With r2SCAN+rVV10, we obtain for the iron titanium telluride FeTiTe2 (Pmna) a V/N of 24.1 Å3/atom.

As measured, LuCuS2 (Pnma) has a volume of 20.06 Å³/atom (diffraction). Calculations on the lutetium copper sulfide LuCuS2 (P-421m) with PET-OMAD-S (machine-learned potential) yield a V/N of 18.7 Å3/atom.

Calculations on the Sr-In-Bi compound Sr2InBi5 (I4/mmm) with PET-OMat-S (machine-learned potential) yield a V/N of 32.3 Å3/atom.

With DFT-LDA, we obtain for Sr2RuAgN (P4/mmm) a V/N of 20.9 Å3/atom.

With DFT (PBEsol), we obtain for SrBeSbH (P3m1) (+3% strain applied along the [0001] axis) a V/N of 18.9 Å3/atom.

As measured, ZnS (10-layer polytype, P63mc) has a volume of 19.76 Å³/atom (diffraction). Calculations on ZnS (zinc sulfide) (P3m1) with MACE-MPA-0 (machine-learned potential) yield a V/N of 20.2 Å3/atom.

Experiment gives Cs2CuCl4 (Pnma) a volume of 32.88 Å³/atom (diffraction). With vdW-DF3-opt2, we obtain for Cs2CuCl4 (Pnma) a V/N of 31.4 Å3/atom.

Calculations on AsP (P2/m) with rVV10 yield a V/N of 21.7 Å3/atom.

Calculations on ThAsTe (P4/nmm) with r2SCAN+rVV10 yield a V/N of 27.3 Å3/atom.

Calculations on the cesium silver vanadium selenide Cs2AgVSe4 (Fddd) with hybrid DFT (HSE06) yield a V/N of 49.7 Å3/atom.

Calculations on the Mn-Pt-Cu compound MnPtCu2 (I4/mmm) (+1.5% strain applied along the [110] axis) with PET-OMat-S (machine-learned potential) yield a V/N of 13.5 Å3/atom.

Calculations on the zirconium niobium nitride Zr3NbN4 (Pm-3m) with DFT (r2SCAN) yield a V/N of 11.7 Å3/atom.